{"compound": "mercury aluminum sulfide HgAlS₂", "space_group": "#14", "method": "r2SCAN+rVV10", "net magnetization [μB per atom]": 0.0}
{"compound": "iron aluminum boride Fe₂AlB₂", "space_group": "#127", "method": "GGA-PBE", "net magnetization [μB per atom]": 0.6, "experimental value": "Fe2AlB2 (orthorhombic Fe2AlB2 type, Cmmm): saturation moment per atom = 0.5 μB (powder, SQUID magnetometry)"}
{"compound": "vanadium sulfide V₃S₄", "space_group": "#12", "method": "r²SCAN", "net magnetization [μB per atom]": 0.0}
{"compound": "Rb2LiCoF6", "space_group": "R-3m", "method": "r2SCAN+U", "remark": "the magnetic order is undecided", "net magnetization [μB per atom]": 0.0}
{"compound": "sodium iron oxide Na₄FeO₃", "space_group": "#36", "method": "r²SCAN", "net magnetization [μB per atom]": 0.0}
{"compound": "intermetallic CoAl", "space_group": "#221", "system": "fixed IrAl cell", "method": "GGA-PBE", "net magnetization [μB per atom]": 0.0}
{"compound": "PdSBrCl", "space_group": "#2", "method": "r2SCAN+rVV10", "net magnetization [μB per atom]": 0.0}
{"compound": "MoSi2-type Zr₂Pd", "method": "r2SCAN+rVV10", "net magnetization [μB per atom]": 0.0}
{"compound": "strontium niobium molybdenum oxide Sr₂NbMoO₆", "space_group": "#87", "method": "HSE", "net magnetization [μB per atom]": 0.0}
{"compound": "Ba4Hg2Te3", "space_group": "P-3m1", "method": "r2SCAN+rVV10", "net magnetization [μB per atom]": 0.0}
{"compound": "KFeIrF7", "space_group": "Imma", "method": "r²SCAN", "net magnetization [μB per atom]": 0.0}
{"compound": "Na₂FeIO₆", "space_group": "#148", "method": "r²SCAN", "net magnetization [μB per atom]": 0.0}
{"compound": "barium copper selenide Ba₂CuSe", "space_group": "#63", "method": "r²SCAN", "net magnetization [μB per atom]": 0.0}
{"compound": "SrCdZnF6", "space_group": "Cmcm", "method": "r²SCAN", "net magnetization [μB per atom]": 0.0}
{"compound": "rhodium iridium hydride Rh₂IrH₂", "space_group": "#139", "method": "GGA-PBEsol", "net magnetization [μB per atom]": 0.0}
{"compound": "Tl₃AsO₄", "space_group": "#44", "method": "HSE", "net magnetization [μB per atom]": 0.0}